Crystal; Symmetry; Case; Functional; Remark; Result; lab value
rhombohedral Bi₁₀Te₃; R-3m; -; r2SCAN+rVV10; -; "rms atomic displacement of bismuth per Cartesian direction at 298 K 0.126 angstrom; rms atomic displacement of tellurium per Cartesian direction at 298 K 0.109 angstrom"; -
monoclinic Rb₃K₂NpS₆; C2/m; -; r2SCAN+rVV10; -; "occupied Np 5f band centre relative to the VBM -1.12 eV; number of electrons in occupied 3p states per S atom 4.7; occupied S 3p band centre relative to the VBM -1.30 eV"; -
HoIr2; Fd-3m; (100) surface, ending in half a plane of Ir over Ho; DFT (r2SCAN); -; vacuum work function 4.04 eV; -
triclinic CsY₁₀C₄I₁₈; P-1; -; r2SCAN+rVV10; -; "number of electrons in occupied 5p states per Cs atom 6.0; occupied Cs 5p band centre relative to the VBM -9.75 eV; number of electrons in occupied 4d states per Y atom 2.0; number of electrons in occupied 2p states per C atom 3.2; number of electrons in occupied 5p states per I atom 5.3; occupied I 5p band centre relative to the VBM -3.67 eV"; -
tetragonal Na₂WOCl₅; I4mm; -; DFT (r2SCAN); -; lowest Γ-point phonon frequency excluding acoustic modes (imaginary reported as negative) -74.60 1/cm; -
tetragonal AuGaSe₂; I-42m; -; DFT (PBEsol); -; bulk modulus B0 30 GPa; -
Mo9Ge; P21/m; -; DFT (r2SCAN); -; total magnetic moment per atom 0.00 Bohr magnetons per atom; -
Rh2AuGe; P4/mmm; -; DFT (r2SCAN); -; "closest Rh–Ge contact distance 2.52 angstrom; closest Rh–Au contact distance 2.88 angstrom"; -
orthorhombic BaAg₂SnSe₄; I222; La_Ba, in the growth that favours it most; r2SCAN+rVV10 with HSE06 band edges; further charges may be stable; defect formation energy E^f for a mid-gap Fermi level 1.23 eV; -
6H-CaAlSi; -; -; DFT (r2SCAN); -; "average net Bader charge per Ca atom 1.36 e; average net Bader charge per Al atom 1.19 e; average net Bader charge per Si atom -2.55 e"; -
glassy SiZrOx (Si:Zr = 75:25); -; -; r2SCAN+rVV10; "a learned potential made the glass; this method failed its lab check; its conductivities tend to be low"; "thermal conductivity (Allen-Feldman, 100 K) 0.394 W/mK; thermal conductivity (Allen-Feldman, 150 K) 0.528 W/mK; thermal conductivity (Allen-Feldman, 200 K) 0.620 W/mK; thermal conductivity (Allen-Feldman, 250 K) 0.686 W/mK; thermal conductivity (Allen-Feldman, 400 K) 0.808 W/mK; thermal conductivity (Allen-Feldman, 500 K) 0.853 W/mK"; -
cubic PdPtZn₂; Fm-3m; -; DFT (r2SCAN); -; formation enthalpy -0.61 eV atom⁻¹; -
monoclinic Ba₂ZnGe; P2₁/m; -; DFT (r2SCAN); -; "Drude plasma frequency 0.86 eV; rms electron group velocity at EF 2.14 ×10⁵ m/s; resistivity–mean free path product (ρλ) 157 ×10⁻¹⁶ Ω m²; minimum unscreened plasma frequency 0.70 eV; largest principal value of ωp 1.08 eV; resistivity × MFP along the best axis 113 ×10⁻¹⁶ Ω m²"; -
tetragonal CsLi₂TeCl; I4mm; -; PET-OMAD-S (machine-learned potential); -; lowest Γ-point phonon frequency excluding acoustic modes (imaginary reported as negative) 53.64 1/cm; -
trigonal Ga₃NPSb; P3m1; +1.5% shear strain between [0001] and [11-20]; DFT (r2SCAN); -; theoretical Eg 0.00 eV; -
monoclinic MoCrC; P2₁/c; -; r2SCAN + SOC; -; "magnetic anisotropy energy density 0.41 MJ/m³; magnetic anisotropy energy (MAE) 0.088 meV per magnetic atom"; -
monoclinic K₂BiInS₄; P2/m; -; r2SCAN+rVV10; -; "average Bader volume of K 20.8 Å³; average Bader volume of Bi 21.7 Å³; average Bader volume of In 15.9 Å³; average Bader volume of S 30.8 Å³"; -
rhombohedral Ta₄NbSn₂; R-3m; -; DFT (r2SCAN); -; "tantalum 5d density of states at the Fermi energy per eV per tantalum atom 0.70; niobium 4d density of states at the Fermi energy per eV per niobium atom 1.05; tin 5s density of states at the Fermi energy per eV per tin atom 0.023; tin 5p density of states at the Fermi energy per eV per tin atom 0.11"; -
hexagonal HfNbCGa; P6₃mc; -; WC; -; mean density of states in a window of roughly ±0.2 eV centred on EF 0.278 states/eV per atom; -
cubic Zn₆HfO₈; Fm-3m; -; HLE16; -; "average ε∞ 3.828; mean long-wavelength refractive index 1.957; Δn (ne − no) 0.000"; -
glassy aluminum hafnium oxynitride (Al₀.₅₇Hf₀.₄₃O₀.₆₈₆N₀.₆₈₆); -; -; r2SCAN+rVV10; a learned potential made the glass; "optical relative permittivity ε_opt 4.72; zero-frequency dielectric constant 17.8"; -
tetragonal Mg₂TiAl₅; I4/mmm; -; DFT (r2SCAN); -; volume 17.0 Å^3/atom; -
K3IO5; P4/nmm; -; DFT (r2SCAN); -; volume 17.5 Å^3/atom; K3IO5 (P4/ncc): volume 17.67 Å³/atom (diffraction)
trigonal In₂GaAlP₄; P3m1; at 2 GPa; hybrid DFT (HSE06); -; lowest Γ-point phonon frequency excluding acoustic modes (imaginary reported as negative) 48.69 1/cm; -